Within r2SCAN+U, CuGaCrO4 (P4122) is found to have a saturation magnetization of 0.33 T. Rb₂TlFeO₄ (I-4, no. 82) was studied in r2SCAN with spin–orbit coupling, where its magnetocrystalline anisotropy constant equals -0.25 MJ/m³ and its MCA energy equals -0.24 meV per magnetic atom. Within r²SCAN, Sr₈Pd₃Ag₂ (Cmmm, no. 65) is found to have a spectral width of the hyperbolic regime of 0.00 eV and an interband ε2 averaged over 800–2500 nm of 31. CrTeS4 (P2/m) was studied in r2SCAN+rVV10, where its C44 equals 10.7 GPa, its C55 equals 14.7 GPa, its C66 equals 61.6 GPa, its C15 equals 5.6 GPa, its C25 equals -5.7 GPa and its C35 equals -0.2 GPa. Within r²SCAN, orthorhombic lithium titanyl phosphate is found to have a u_rms(Li) along a at 298 K of 0.149 angstrom, a r.m.s. amplitude of vibration of lithium parallel to the b axis at 298 K of 0.132 angstrom, a √⟨u_c²⟩ of Li at 298 K of 0.117 angstrom, a u_rms(Ti) along a at 298 K of 0.064 angstrom, a r.m.s. amplitude of vibration of titanium parallel to the b axis at 298 K of 0.062 angstrom and a √⟨u_c²⟩ of Ti at 298 K of 0.066 angstrom. La₂O₂(O₂) (C2/m, no. 12) (T = 300 K) was studied in r²SCAN, where its cubic force at classical thermal amplitudes (% of harmonic) equals 18, its four-phonon share of heat-carrying phonon scattering in per cent equals 5 and its coherences' conductivity κC as a percentage of total lattice thermal conductivity equals 2. Within r²SCAN, MgRh₂Ga (Fm-3m, no. 225) is found to have a ⟨q_Bader⟩(Mg) of 1.60 e, a ⟨q_Bader⟩(Rh) of -1.03 e and a ⟨q_Bader⟩(Ga) of 0.45 e. As measured, BaBi2O6 (P-31m) has a band gap of 2.6 eV (powder, 295 K, diffuse reflectance). Within HSE, BaBi₂O₆ (P-31m, no. 162) is found to have a calculated widest band gap in the vicinity of the Fermi level of 2.826 eV and a calculated energy gap between occupied and unoccupied states of 2.826 eV. Conduction-band electrons in NaNbO₂ (P6₃/mmc, no. 194) was studied in r2SCAN with spin–orbit coupling, where its 600 K Seebeck coefficient when doped to 1e+18 carriers per cubic centimeter equals -770 μV/K, its 600 K Seebeck coefficient when doped to 1e+19 carriers per cubic centimeter equals -572 μV/K, its 600 K Seebeck coefficient when doped to 1e+20 carriers per cubic centimeter equals -375 μV/K and its 600 K Seebeck coefficient when doped to 1e+21 carriers per cubic centimeter equals -192 μV/K. Within r2SCAN+rVV10, VW₃Se₅S₃ (R3m, no. 160) is found to have a crystal density of 7.79 g/cm³, an energy relative to competing phases of 39 meV atom⁻¹, a cohesive energy of 5.15 eV/atom and a density of states at the Fermi level of 0.27 per eV per atom. Within GGA-PBEsol, U2OsC2 (I4/mmm) (+3.6% biaxial strain in the (001) plane) is found to have a volume of 15.2 Å³ per atom. Within HSE, Pb3SnO (Pm-3m) is found to have a calculated Eg of 0.00 eV.